Task: estimate the r2SCAN+rVV10 result for C16H14BrNO2S2 in No. 2.
Answer: electron effective mass m* 7.70 m0

Q: What does DFT-r2SCAN give for La2Pt6InB in R-3m?
A: The electronic density of states N(EF) with SO coupling is 0.20 per eV per atom.

Q: What does DFT-r2SCAN give for GeIKO6 in No. 149?
A: The ⟨q_Bader⟩(K) is 0.90 e, the ⟨q_Bader⟩(Ge) is 2.53 e, the ⟨q_Bader⟩(I) is 3.60 e and the ⟨q_Bader⟩(O) is -1.17 e.

Task: estimate the DFT-r2SCAN result for Ba5Zn4In in P4/mmm.
Answer: real part ε1 of the complex permittivity for 633 nm light -5.6 and ε″(633 nm) 14

Task: estimate the r2SCAN+U result for CoCu2O3 in No. 59.
Answer: maximum phonon wavenumber 589 cm⁻¹, maximum longitudinal phonon frequency at the Gamma point 589 cm⁻¹, average phonon frequency ⟨ω⟩ 306 cm⁻¹, Debye temp. (from avg. phonon frequency) 586 K, largest gap in the vibrational density of states (VDOS) 0 cm⁻¹ and zero-point energy (ZPE) 56.8 meV per atom

Task: estimate the r2SCAN + spin-orbit coupling result for electron carriers in Ruddlesden–Popper Cl2Cs2I2Sn.
Answer: (PF/τ)_max (300 K) 5.5 ×10¹⁰ W/(m K² s), (PF/τ)_max (600 K) 18 ×10¹⁰ W/(m K² s) and (PF/τ)_max (900 K) 35 ×10¹⁰ W/(m K² s)

Task: estimate the r2SCAN+rVV10 and r2SCAN result for Ag2CuTe4V in No. 111.
Answer: frequency of the most intense IR-active phonon 77 cm⁻¹, band strength A of the most intense IR absorption 45.3 km/mol, sum of infrared (IR) band intensities 165 km/mol and ωLO,max 277 cm⁻¹

Task: estimate the DFT-r2SCAN result for Fe5Ni3 in No. 65.
Answer: shear elastic modulus 76.7 GPa, Young modulus 202 GPa, lateral contraction ratio ν 0.31, theoretical density 8.26 g/cm3, hydrostatic bulk modulus 179 GPa and universal anisotropy 2.7

Task: estimate the AM05 result for cubic BiRb3.
Answer: mean atomic volume 46 A^3/atom

Task: estimate the r2SCAN+SOC result for Sc3Zn2In in P4/mmm.
Answer: density of states N(E) averaged over approximately EF ± 0.2 eV 0.678 states/eV per atom

Q: What does DFT-r2SCAN give for AgCo2Sc4 in No. 166?
A: The mean atomic volume is 18 A^3/atom.

Q: What does G0W0 from r2SCAN give for SrPdAl4 in Pmma (start: r²SCAN)?
A: The excited-electron lifetime at 2 eV from one-shot GW is 8.97 fs, the electron inelastic mean free path λ at 2 eV in the G0W0 approximation is 4.9 nm, the G0W0 hole lifetime at 2 eV is 11.2 fs, the inelastic mean free path (IMFP) of 2 eV holes from G₀W₀ is 6.1 nm and the electron inelastic mean free path λ at 5 eV in the G0W0 approximation is 1.0 nm.

Task: estimate the PET-OMAD-S+D3(BJ) (machine-learned potential) result for BiSiTe3 in No. 162.
Answer: lowest optical phonon frequency at Γ (imaginary shown as negative) 20.15 cm⁻¹

Q: What does r2SCAN+rVV10 with HSE06 band edges give for interstitial H in Cd8Te7Se in F-43m?
A: The (1-/1+) thermodynamic transition level above the valence band edge is 1.10 eV and the (1-/1+) thermodynamic transition level below the conduction band edge is 0.29 eV.

Q: What does DFT-HSE06 give for Ga5Gd3O12 in No. 230?
A: The calculated VBM–CBM gap is 5.2 eV.
As measured, it has a band gap of 5.66 eV (single crystal, spectroscopic ellipsometry and transmittance).

Q: What does DFT-r2SCAN give for SrAgSi3 in Fmm2?
A: The mean atomic volume is 20 A^3/atom.

Q: What does DFT-r2SCAN give for MoCr5Rh6 in P2/m?
A: The magnetic moment is 0.0 Bohr magnetons per atom.

Task: estimate the DFT-r2SCAN result for S on O's site next to Sn on Hf's site in monoclinic HfO2 in P21/c (remark: S_O–Sn_Hf(+8) has rearranged away from the named sites; the host may rearrange around S_O–Sn_Hf(+8); S_O–Sn_Hf(+8) may not be converged; the host may rearrange around S_O–Sn_Hf(+6); S_O–Sn_Hf(+6) may not be converged; a level of S_O–Sn_Hf may be missing).
Answer: (6+/8+) thermodynamic transition level above the valence band edge -0.56 eV

Q: What does DFT-r2SCAN give for NbPd8V3 in No. 12?
A: The B0 is 212 GPa.

Q: What does r2SCAN shifted to the HSE06 gap give for Ba2O2RuSe2 in No. 12?
A: The refractive index at 589 nm in a direction 20° from the a axis is 2.66, the refractive index at 589 nm at 11° to the c axis is 3.24 and the nb(589 nm) is 3.52.

Q: What does r2SCAN+rVV10 give for the 119Sn Mössbauer spectrum of La6SnTe5 in No. 12?
A: The Sn Mössbauer shift δ (w.r.t. CaSnO3 or SnO2) is 1.95 mm/s and the Sn Mössbauer ΔEQ is -0.02 mm/s.

Q: What does HSE06 + spin-orbit coupling give for the junction between Si0.5Ge0.5 and Si0.625Ge0.375, strained to Si (001)?
A: The conduction band offset (second layer relative to the first layer) is -0.054 eV, the valence band offset (first layer relative to the second layer) is 0.129 eV, the calculated band gap of the first layer is 0.781 eV and the calculated band gap of the second layer is 0.856 eV.

Task: estimate the DFT-r2SCAN result for GaGeNY4 in No. 63.
Answer: Y 4d orbital occupancy per atom 1.8, band center ε_4d − EF of occupied Y states -2.48 eV, Ga 4s orbital occupancy per atom 1.2, band center ε_4s − EF of occupied Ga states -6.24 eV, Ga 4p orbital occupancy per atom 2.7 and band center ε_4p − EF of occupied Ga states -1.44 eV

Task: estimate the r2SCAN + spin-orbit coupling result for I3RbV in No. 185.
Answer: MCA constant -0.21 MJ/m³ and MAE -0.24 meV per magnetic atom